Calculations on Er7Au2Po2 [Imm2] with DFT (r2SCAN) yield a volume of 27.9 Å³ per atom.
With DFT (r2SCAN), we obtain for Cu4NaTeSe3 [P-6m2, hexagonal] a volume of 20.6 Å³ per atom.
Calculations on cubic perovskite cesium cadmium fluoride [Pm-3m, cubic] with PET-OMAD-S (machine-learned potential) yield a volume of 17.8 Å³ per atom.
With DFT (PBEsol), we obtain for ZnMgO2 [P3m1, trigonal] a volume of 11.9 Å³ per atom.
Calculations on Sn2InCsS6 [P-31m, trigonal] with DFT (PBE) yield a volume of 31.8 Å³ per atom.
With DFT (r2SCAN), we obtain for cubic Laves phase Pt2Eu a volume of 19.4 Å³ per atom. Experimentally, it has a volume of 18.59 Å³/atom (diffraction).
With DFT (PBEsol), we obtain for Al2TaTi [Pmmm, orthorhombic] a volume of 16.0 Å³ per atom.
Calculations on ScTe5 [Fmm2] with r²SCAN+rVV10 yield a volume of 34.7 Å³ per atom.
With DFT (r2SCAN), we obtain for Os2KO6 [P-31m, trigonal] a volume of 15.3 Å³ per atom. In the lab, Os2KO6 (Fd-3m) shows a volume of 14.25 Å³/atom (diffraction).
With DFT (PBEsol), we obtain for AgAuS [Cmcm] a volume of 19.9 Å³ per atom.
With r²SCAN+rVV10, we obtain for AgBaAsSe6 [R3, rhombohedral] a volume of 31.3 Å³ per atom.
Calculations on NaN3 [R-3m] with WC yield a volume of 14.9 Å³ per atom.
Calculations on LaRuSi [P4/nmm] with r²SCAN+rVV10 yield a volume of 21.2 Å³ per atom. Experimentally, it has a volume of 20.92 Å³/atom (diffraction).
Calculations on CuY2CsTe4 [Cmcm, orthorhombic] with DFT (r2SCAN) yield a volume of 33.5 Å³ per atom.
Calculations on cubic boron phosphide (P = 20 GPa) with DFT (PBEsol) yield a volume of 10.4 Å³ per atom. Experimentally, BP (F-43m) at ambient pressure has a volume of 11.77 Å³/atom (diffraction).
Calculations on TaSr2N3 [C2/c, monoclinic] with r²SCAN+rVV10 yield a volume of 17.5 Å³ per atom. As measured, it has a volume of 17.68 Å³/atom (diffraction).
With DFT (r2SCAN), we obtain for K2TiH6 [Fm-3m] a volume of 16.8 Å³ per atom.
Calculations on IrMo [P-3m1, trigonal] with DFT (PBEsol) yield a volume of 14.7 Å³ per atom. When IrMo (Pmma) is measured, the volume is 14.64 Å³/atom (diffraction).
With PBE+D3(BJ), we obtain for Sb2Te3 [R-3m] (+0.5% biaxial strain in the (0001) plane) a volume of 31.6 Å³ per atom. Measurements on unstrained Sb2Te3 (R-3m) find a volume of 31.97 Å³/atom (302 K, diffraction).
With DFT (r2SCAN), we obtain for Mg2Ag3F7 [I4/mmm, tetragonal] a volume of 12.6 Å³ per atom.
Calculations on CdZnCa10O12 [C2/m, monoclinic] with DFT (r2SCAN) yield a volume of 13.5 Å³ per atom.
With DFT (r2SCAN), we obtain for SnYTlS3 [P3m1, trigonal] a volume of 26.2 Å³ per atom.
Calculations on lithium amide (LiNH2) [Pnma, orthorhombic] with r²SCAN+D3 yield a volume of 8.2 Å³ per atom. When LiNH2 (I-4) is measured, the volume is 8.15 Å³/atom (diffraction).
With r²SCAN+D3(BJ)-ATM, we obtain for NbSiC2 [P3m1, trigonal] a volume of 12.2 Å³ per atom.